Computed values

Crystal  Space group  System  Theory  Remark  Result  observed
TaNb3Te8  P-6m2  -  r²SCAN+rVV10  -  net magnetic moment 0.01 μB/atom  -
Nb4W2Mo3  P-3m1  -  MACE-MPA-0 (machine-learned potential)  -  volume 16.8 Å³/atom  -
monoclinic trirutile CrTa2O6  -  temperature: 300  Boltzmann equation in r²SCAN+U  without scattering by spins  mean lattice thermal conductivity in r2SCAN+U at 300 K 3.96 W/(m K); lattice thermal conductivity in its worst direction at 300 K by the Boltzmann equation in r2SCAN+U 3.24 W/(m K); ratio of the best direction's lattice thermal conductivity to the worst's at 300 K by the Boltzmann equation in r2SCAN+U 1.36  -
AuRhS2  C2/c  at 300 K  r2SCAN  -  lattice thermal conductivity within one 100 nm grain (a) 4.9 W/(m K); lattice thermal conductivity within one 100 nm grain (b) 8.6 W/(m K); lattice thermal conductivity within one 100 nm grain (c) 8.2 W/(m K)  -
Cs2NaAlAs2  Ibam  -  r²SCAN+rVV10  -  energy above hull 0.0 meV/atom; cohesive energy 2.85 eV/atom; density 4.23 g/cm³  -
pseudocubic Si3P4  P-43m  electrons  r²SCAN + SOC  The undoped crystal's own electrons and holes change the coefficient by 10 μV/K or more up to 10¹⁸ per cm³ at 600 K and up to 10¹⁹ at 900 K, and the second set's often at heavier doping and lower temperature too. Those values hang on the gap, and on giving electrons and holes the same relaxation time. r2SCAN usually makes a gap too narrow. HSE06 gives these bands a gap of 1.02 eV  highest power factor over relaxation time (300 K) 8.8 ×10¹⁰ W/(m K² s); highest power factor over relaxation time (600 K) 28 ×10¹⁰ W/(m K² s); highest power factor over relaxation time (900 K) 62 ×10¹⁰ W/(m K² s)  -
Ca2Pd  P-62m  (10-10) facet, 6.8 Å film  r²SCAN+SOC  doubtful: it includes the strain energy of another functional's geometry  surface energy 0.52 J/m2  -
Li4Nd3Ge4  Immm  -  r2SCAN  -  reflectance (450 nm) 44 %; reflectance (550 nm) 43 %; reflectance (633 nm) 46 %; reflectance (650 nm) 46 %  -
Cs4In4As3P  P1  -  PBEsol  -  calculated smallest direct gap 0.948 eV  -
YScO2Se  P21/m  vacant O site, site 2e at 0.97 0.25 0.1  HSE06  further charges may be stable  transition level above valence band (+2/+1) 1.97 eV; transition level below conduction band (+2/+1) 1.28 eV; transition level above valence band (+1/0) 2.26 eV; transition level below conduction band (+1/0) 0.98 eV  -
LaYPt4In2  P-6m2  -  r2SCAN  -  calculated band gap with spin-orbit coupling 0.00 eV  -
epsilon-Fe  -  +2% uniaxial strain along [1-100]  HSEsol  -  calculated band gap 0.00 eV  unstrained Fe (Im-3m): band gap 0 eV (a metal, no gap)
C16H13ClINO  P-1  -  r²SCAN+rVV10  -  field gradient Vzz (O) -14.1 ×10²¹ V/m²; field gradient's asymmetry (O) 0.35; quadrupole coupling size (O) 8.70 MHz; highest NQR line (O) 2.55 MHz; field gradient Vzz (N) -9.80 ×10²¹ V/m²; field gradient's asymmetry (N) 0.09  -
AlOCl  -  neutral vacant Cl site in a sheet, 24-atom cell, from the pure elements  LDA  doubtful: it includes the strain energy of another functional's geometry  formation energy 3.96 eV  -
K2CaZnBi2  Ibam  -  r²SCAN+rVV10  -  volume 34.8 Å³/atom  -
Bi3AsS3  P21/m  n-type carriers  HSE06 + SOC  -  highest power factor over relaxation time (with a coefficient of at least 100 microvolt per K, 300 K) 2.7 ×10¹⁰ W/(m K² s); highest power factor over relaxation time (with a coefficient of at least 100 microvolt per K, 600 K) 15 ×10¹⁰ W/(m K² s)  -
KCo(HCO2)3  P6322  -  r²SCAN+U  -  energy above hull 120 meV/atom; density 2.13 g/cm³  -
K3Nb(O2)4  I-42m  -  r2SCAN  signs depend on the cell's orientation  Pockels coefficient (r63) 3.13 pm/V; Pockels coefficient (r41) 0.16 pm/V  -
Mg3Pt4Ge4  Immm  -  r2SCAN  -  mean Bader basin volume (Mg) 6.2 Å³; mean Bader basin volume (Pt) 26.9 Å³; mean Bader basin volume (Ge) 16.0 Å³  -
F as an interstitial at the interface of NiGe(101) on Ge(111)  -  1.79×10¹⁴ per cm²  r2SCAN  another sort of site lies lower; an idealized interface; this method failed its lab check  energy relative to the main interface site (as an interstitial, in the interior of Ge) 1.64 eV; energy relative to the main interface site (as an interstitial, in the interface) 0.00 eV; energy relative to the main interface site (in place of Ge, in the first atomic layer of NiGe) 0.15 eV; energy relative to the main interface site (in place of Ge, in the interior of NiGe) 2.42 eV; energy relative to the main interface site (as an interstitial, in the interior of NiGe) 2.78 eV; energy relative to the main interface site (in place of Ni, in the interior of NiGe) 2.39 eV  -
K5As3O10  P212121  -  r2SCAN  -  nearest neighbours (As–O) 1.64 Å; nearest neighbours (K–O) 2.63 Å  -
In2Ga2S3Se  Cm  -  HSE06+D3(BJ)  -  formation energy -0.72 eV/atom  -
Sn(100)/B-terminated ZrB2(0001) (aluminium diboride type) interface  -  -  r²SCAN+rVV10  -  work of separation 2.40 J/m²; work of adhesion (at most twice the metal's surface energy) 1.19 J/m²; contact angle 0 degrees; spacing 2.29 Å  -
NbCoAl  P-62m  -  r2SCAN  -  states at the Fermi level 0.15 per eV per atom  -